First-principles data

KNa2BN2 in I4/mmm was studied in r2SCAN meta-GGA, where its volumetric mass density equals 2.26 g/cm3, its E_compound − E_competing phases equals -36 meV atom⁻¹ and its atomization energy per atom equals 3.78 eV per atom.
Within a learned potential, quasi-harmonic to first order, on a structure that the potential relaxed and DFT didn't, LuCo₄B₄ in P4₂/n is found to have an average linear thermal expansion coefficient at room temperature (machine-learning potential) of 7.1 ppm/K, a mean linear thermal expansion coefficient from 300 to 1000 K predicted by a machine-learning potential of 8.6 ppm/K, a mean Grüneisen constant at room temperature using a machine-learned force field of 1.46, a (∂P/∂T)_V at room temperature from a machine-learned interatomic potential of 4.58 MPa/K, a lattice thermal expansion coefficient (1/a)(da/dT) at room temperature with an ML potential of 7.3 ppm/K and an α_b (300 K, MLIP) of 7.3 ppm/K.
Within vdW-DF-C09, a (110) film of Li₂AgCd (approximately 9 Å thick) is found to have a work function Φ of 3.42 eV.
A neutral missing S atom (VS) (site 2 of 4) in ordered W₀.₇₅Mo₀.₂₅S₂ in Imm2 (supercell size: 24 atoms, reference: pure elements) was studied in GGA-PBE (remark: doubtful: it includes the strain energy of another functional's geometry), where its ΔE_f equals 2.94 eV.
Within DD-r²SCANH with spin-orbit coupling, KIOF₄ in P1 is found to have an excess of the smallest direct bandgap over the fundamental bandgap at the DD-r2SCANH level of 0.21 eV.
Within PET-MAD-S 1.6 (machine-learned potential), 3C-SiC in F4̄3m (under 5 GPa pressure) (remark: without LO-TO splitting) is found to have a maximum zone-center phonon frequency (no LO-TO splitting) of 776 1/cm. Experimentally, SiC (3C (zinc blende), F-43m) at ambient pressure has a highest zone-centre phonon of 797.5 cm⁻¹ (292 K, FTIR reflectance).
K₂TeI₂Cl₄ in Pnnm was studied in r²SCAN+rVV10, where its volumetric mass density equals 2.97 g/cm3, its E_compound − E_competing phases equals 95 meV atom⁻¹ and its atomization energy per atom equals 2.60 eV per atom.
Within GGA-PBEsol, ordered Mg₂Si₀.₂₅Ge₀.₇₅ in Pm3̄m is found to have an average volume per atom of 21.4 A^3/atom.
Within r2SCAN meta-GGA, Li₃Zn in P3̄m1 (wavelength: 300, thickness: 10) is found to have a C*_ab of 3, a solar absorptivity of a planar surface of 14 %, a VLT of a 10 nm film of 45 % and a width of the hyperbolic energy window of 0.00 eV.
The (10-11) surface of LiPd in P-6m2 was studied in GGA-PBE, where its surface energy equals 1.06 J/m².
PbIBr in I4/m was studied in r²SCAN+rVV10, where its average volume per atom equals 44.3 A^3/atom.
Pd₂SnSb in P6̄m2 was studied in the RPA on formation and cohesion (on PBEsol's orbitals) (remark: from white Sn), where its RPA formation energy equals -0.52 eV per atom.
In₉Ta₄F₂₄ in P1̄ (wavelength: 633, thickness: 10) was studied in r²SCAN+rVV10, where its lowest plasma energy ħω_p over all polarisations equals 0.00 eV, its intermediate-to-maximum principal plasma frequency ratio equals 0.59, its spectral width of the transparent region above the lowest plasmon frequency equals 0.17 eV, its reflectance at 633 nm equals 38 %, its plasmonic quality factor −ε_1/ε_2 at 633 nm equals 0.00 and its L* equals 69.
A sheet of α-SnO (N = 2 layers) was studied in PBE+D3(BJ), where its cleavage energy E_cl equals 0.58 J/m².
Bi₁₂TiO₂₀ in I23 was studied in r2SCAN meta-GGA, where its m*_DOS,e equals 1.54 m_0, its m*_e along the lightest axis equals 0.72 m_0, its effective electron mass m_n* in the direction of largest mass equals 0.72 m_0, its splitting between the lowest and next conduction bands at the conduction band minimum equals 0.00 eV, its hole density-of-states effective mass equals 2.80 m_0 and its hole effective mass in the lightest direction equals 1.37 m_0.
Within SevenNet-l3i5 (machine-learned potential), WC-type NbN is found to have a lowest zone-centre optic mode frequency (negative when imaginary) of 434.0 1/cm.
AlB3N4 in P63mc was studied in PET-OMat-S (machine-learned potential), where its ΔH_mix relative to AlN (P63mc) and BN (P63mc) equals 220.8 meV atom⁻¹.
KFeTe₂ in I4̄m2 was studied in r²SCAN+rVV10, where its average volume per atom equals 31.3 A^3/atom.
Within GGA-PBE, the (010) facet of WTiO₄ in Cmmm (3.5 Å slab) is found to have a surface energy of 0.98 J/m².
Na₃Li₂Ca₃N₂ in P4̄m2 was studied in r2SCAN meta-GGA, where its ΔH_f equals -0.43 eV per atom.
Within r²SCAN+rVV10, NaCl-type SrO is found to have a volumetric mass density of 5.07 g/cm3, an E_compound − E_competing phases of -847 meV atom⁻¹ and an atomization energy per atom of 5.44 eV per atom. As measured, it has a density of 4.99 g/cm³ (cubic, single crystal, 300 K) and a cohesive energy of 5.19 eV per atom.
PtCdPb in F-43m was studied in r²SCAN with the coupling to phonons, where its r2SCAN Sommerfeld coefficient equals 3.47 mJ/(mol K²).
Rb₂Li₂HfSe₄ in C2/m was studied in r2SCAN meta-GGA, where its fraction of the phonon thermal conductivity carried by interband tunneling at room temperature (r2SCAN BTE) equals 8 %, its highest-to-lowest directional ratio of lattice thermal conductivity κ_l at room temperature obtained by solving the BTE with r2SCAN force constants equals 2.34, its minimum principal component of κ_ph(300 K) from the BTE at the r²SCAN level equals 0.98 W m⁻¹ K⁻¹, its mean relative spectral width of the phonon modes at room temperature from Boltzmann transport theory at the r²SCAN level equals 2.7 %, its κ_L along the highest-κ direction at room temperature (r2SCAN, BTE) equals 2.29 W m⁻¹ K⁻¹ and its κ-weighted median phonon MFP (r2SCAN, BTE, 300 K) equals 17.1 nm.
HfSiTe in P4/nmm was studied in r²SCAN+rVV10, for the best-conducting or the mean polarisation (remark: above a zero of ε1 at 1.34 eV that is too damped to count), where its ħω_p of the lowest plasmon (most conductive polarisation or polarisation average) equals 18.52 eV.